| formula | symmetry | case | experiment | method | remark | result |
|---|---|---|---|---|---|---|
| YMg5 | P6/mmm | - | - | r²SCAN | - | states at the Fermi level per eV per atom of its element (Y 4d) 1.44 |
| hexagonal Ti5Ta | P-62m, #189 | - | - | HSE | - | bulk modulus 138 GPa |
| tetragonal Mg6CdZnO8 | P4/mmm, #123 | V(Zn), in the growth environment that most promotes this defect | - | r²SCAN with HSE06 band edges | further charges may be stable | formation energy with Fermi level at valence band top (charge -1) 2.87 eV; formation energy with Fermi level at valence band top (charge -2) 3.24 eV |
| monoclinic KCoRhCl6 | C2, #5 | - | - | r²SCAN+U+rVV10 | - | mean Bader basin volume (K) 21.7 Å³; mean Bader basin volume (Co) 10.5 Å³; mean Bader basin volume (Rh) 13.2 Å³; mean Bader basin volume (Cl) 29.0 Å³ |
| orthorhombic Hf4AuZn | Cmmm, #65 | - | - | HISS | - | theoretical band gap 0.00 eV |
| orthorhombic CaFe2Ga | Pmma, #51 | - | - | r²SCAN | - | formation energy -0.13 eV per atom |
| tetragonal LuVNO | P4/mmm, #123 | (001) plane strained biaxially by +3% | - | GGA-PBEsol | - | largest spin moment on one atom 2.042 μB; energy relative to the unstrained cell 26.75 meV/atom; mean in-plane stress, positive in tension 11.97 GPa |
| tetragonal AgGa2AsTe2 | I-4m2, #119 | - | - | mBEEF | doubtful: the gap is so narrow that the bands may be crossed or inverted | theoretical smallest direct gap 0.089 eV |
| orthorhombic Pd3GaO6 | Cmmm, #65 | - | - | r²SCAN | - | volume 11.1 Å³ per atom |
| AgInTeSe | Cc | at 300 K | - | r²SCAN+rVV10 | - | median free path (heat carriers) 30 nm; median speed (heat carriers) 1.5 km/s; median lifetime (heat carriers) 18 ps |
| rhombohedral MgZn2WO6 | R3, #146 | - | - | r²SCAN | - | energy above hull 65 meV/atom; cohesive energy 5.15 eV/atom; density 6.78 g/cm³; formation energy with spin-orbit coupling -2.176 eV/atom |
| rhombohedral ordered Ga0.25Al1.75O3 (10-11) surface | R-3, #148 | terminated by 4 O over GaAl3, from the bulk band edges | - | r²SCAN | - | surface electron affinity 0.91 eV |
| orthorhombic Y2Pt3Al5 | Cmc2_1, #36 | - | - | r²SCAN | - | elastic constant (C44) 37.3 GPa; elastic constant (C55) 52.6 GPa; elastic constant (C66) 60.2 GPa |
| C14 HfFe2 | - | - | - | r²SCAN | - | formation energy -0.24 eV per atom |
| tetragonal Sr2Ni3CuP4 | P-4m2, #115 | - | - | r²SCAN | - | elastic constant (C11) 179 GPa; elastic constant (C12) 70.9 GPa; elastic constant (C13) 72.8 GPa; elastic constant (C33) 170 GPa; elastic constant (C44) 83.5 GPa; elastic constant (C66) 47.7 GPa |
| monoclinic Au5Zn2Ga2 | C2/m, #12 | - | - | r²SCAN | - | interband ε2 (0.5 eV) 123; interband ε2 (0.75 eV) 68; interband ε2 (1 eV) 42; interband ε2 (1.25 eV) 30; interband ε2 (1.5 eV) 22; interband ε2 (2 eV) 18 |
| P4/nmm LaCuOSe(102)/P-4m2 Si3Ge(110) [diamond structure (100)] | - | - | - | r²SCAN+rVV10 | - | work of separation 1.07 J/m²; shortest distance across 1.67 Å; interface dipole -1.20 eV |
| Ba2CuNpS5 | Cmc21 | 237Np Mössbauer spectrum | - | r²SCAN+rVV10 | - | isomer shift against NpAl2 (Np) -11 mm/s |
| cubic Ca3AsCl3 | Pm-3m, #221 | - | - | r²SCAN+rVV10 and r²SCAN | - | electron Frohlich coupling 1.99; electron polaron binding 69 meV; electron polaron mass 0.80 m_e; hole Frohlich coupling 1.93; hole polaron binding 67 meV; hole polaron mass 0.77 m_e |
| tetragonal AlGaSnBi2 | P4/mmm, #123 | 2:2 superlattice | - | MS-PBEl | - | reflectance at 589 nm 82.23 %; refractive index at 589 nm 1.904; extinction coefficient at 589 nm 5.868; refractive index at 193 nm 0.349; extinction coefficient at 193 nm 2.083 |
| monoclinic Pa2TeO8 | C2/m, #12 | - | - | r²SCAN | - | volume 12.9 Å³ per atom |
| rutile manganese difluoride | - | - | shear modulus = 30.8 GPa (rutile, 298 K, Hill average from single-crystal elastic constants, ultrasonic pulse), Poisson's ratio = 0.341 (rutile, 300 K, Hill average of single-crystal constants, pulse ultrasonic), C11 = 101.9 GPa (295 K, average of earlier room-temperature measurements), C12 = 82 GPa (single crystal, 200 K, ultrasonic velocity), C13 = 70.9 GPa (295 K, average of earlier room-temperature measurements) | BEEF-vdW | - | isotropic shear modulus 27.5 GPa; isotropic Young's modulus 73.9 GPa; isotropic Poisson's ratio 0.346; elastic constant C11 92.7 GPa; elastic constant C12 72.0 GPa; elastic constant C13 63.5 GPa |
| trigonal ScMg3Zn8 | P3m1, #156 | - | - | r²SCAN | - | reflectance (450 nm) 69 %; reflectance (550 nm) 66 %; reflectance (633 nm) 66 %; reflectance (650 nm) 67 % |
| orthorhombic Sr3SnAs4 | Pnma, #62 | O(As), 4c position, (x, y, z) = (0.18, 0.25, 0.79), growth chemical potentials minimizing the defect's E_form | - | r²SCAN+rVV10 with HSE06 band edges | - | formation energy with Fermi level in mid gap 1.09 eV |
| ScRuSn | I4/mmm | - | - | r²SCAN | - | states at the Fermi level per eV per atom of its element (Sc 3d) 0.15; states at the Fermi level per eV per atom of its element (Ru 4d) 0.37; states at the Fermi level per eV per atom of its element (Sn 5s) 0.008; states at the Fermi level per eV per atom of its element (Sn 5p) 0.21 |
| C9H6O8Pb2 | P-1 | - | - | r²SCAN+rVV10 | - | elastic constant (C44) 23.6 GPa; elastic constant (C55) 12.7 GPa; elastic constant (C66) 16.0 GPa; elastic constant (C14) -5.5 GPa; elastic constant (C15) -3.4 GPa; elastic constant (C16) 1.5 GPa |
| orthorhombic YRhSi2 (110) surface | Cmcm, #63 | - | - | r²SCAN+rVV10 | - | surface energy 1.75 J/m² |
| tetragonal SmNiSb2 | P4/nmm, #129 | - | - | r²SCAN | - | states at Fermi level with spin-orbit coupling 0.57 per eV per atom |
| cubic Sr3PbO4 | Pm-3m, #221 | - | - | r²SCAN | - | density 6.41 g/cm³; energy above competing phases 26 meV/atom; cohesive energy 4.95 eV/atom |
| P2/c ScNbO4(110)/Fm-3m Li2Se(110) | - | - | - | r²SCAN+rVV10 | - | work of separation 0.648 J/m²; shortest distance across 1.94 Å; interface dipole -0.146 eV |
| rhombohedral LiSm2FeO6 | R-3, #148 | - | - | r²SCAN+U | - | electrons per atom (filled shells, Sm 5d) 1.2; band centre from the valence band top (filled shells, Sm 5d) -2.70 eV; electrons per atom (filled shells, Fe 3d) 5.6; band centre from the valence band top (filled shells, Fe 3d) -5.49 eV; electrons per atom (filled shells, O 2p) 4.9; band centre from the valence band top (filled shells, O 2p) -2.22 eV |
| rhombohedral Ga3AlP3As | R3m, #160 | - | - | N12 | doubtful: it includes the strain energy of another functional's geometry | formation energy -0.41 eV per atom |